xenotime YPO4 (I41/amd): theory against experiment

Thermal expansion at 300 K
- lab: 6.2 10⁻⁶/K (zircon, 293 to 1273 K, dilatometer)
- lab: 5.4 10⁻⁶/K (xenotime, high-temperature XRD)
- lab: 5.7 10⁻⁶/K (zircon, 298 to 1273 K, dilatometer)
- calculated, PET-OMAD-S (machine-learned potential): 4.663 10⁻⁶/K
- calculated, PBEsol, quasi-harmonic to first order: 4.4 10⁻⁶/K
- calculated, DFT-PBEsol: 4.626 10⁻⁶/K
- calculated, DFT (r2SCAN): 4.476 10⁻⁶/K

Lattice thermal conductivity at 300 K
- lab: 12.02 W/(m K) (thermal conductivity, polycrystal, 98% dense, 293 K, from thermal diffusivity and specific heat)
- calculated, DFT-PBEsol: 15.72 W/(m K)
- calculated, Slack's formula on r2SCAN's elastic constants: 7 W/(m K)
- calculated, DFT (r2SCAN): 17 W/(m K)
- calculated, Boltzmann equation in r2SCAN: 17.2 W/(m K)
- calculated, Boltzmann equation in PET-MAD, on a structure that the potential relaxed and DFT didn't, by the Boltzmann equation in a learned potential: 16.43 W/(m K)
- calculated, PET-OMAD-S (machine-learned potential): 15.27 W/(m K)

Lattice constant c
- lab: 6.03 Å (xenotime, natural mineral)
- lab: 5.98 Å (xenotime, zircon type)
- lab: 6.04 Å (xenotime)
- lab: 6.036 Å (xenotime)
- calculated, r2SCAN+D4: 6.017 Å
- calculated, DFT (r2SCAN): 6.026 Å
- calculated, HSEsol: 5.973 Å
- calculated, hybrid DFT (HSE06): 6.006 Å
- calculated, revPBE+D3: 6.052 Å
- calculated, HSE06+D3: 5.987 Å
- calculated, DFT-PBEsol: 6.006 Å
- calculated, r2SCAN0: 5.997 Å
- calculated, DFT (LDA): 5.961 Å
- calculated, vdW-DF2: 6.165 Å
- calculated, MS2: 6.012 Å
- calculated, PBE0: 6.008 Å
- calculated, DFT-PBE: 6.055 Å
- calculated, rVV10: 6.101 Å